{"formula": "WRu₃", "sg": "Pmm2", "xc": "r²SCAN", "volume [Å^3/atom]": 14.1}
{"formula": "RbLaSe2", "sg": "R-3m", "xc": "r²SCAN+rVV10", "volume [Å^3/atom]": 33.6, "measured": "volume 33.60 Å³/atom (153 K, diffraction)"}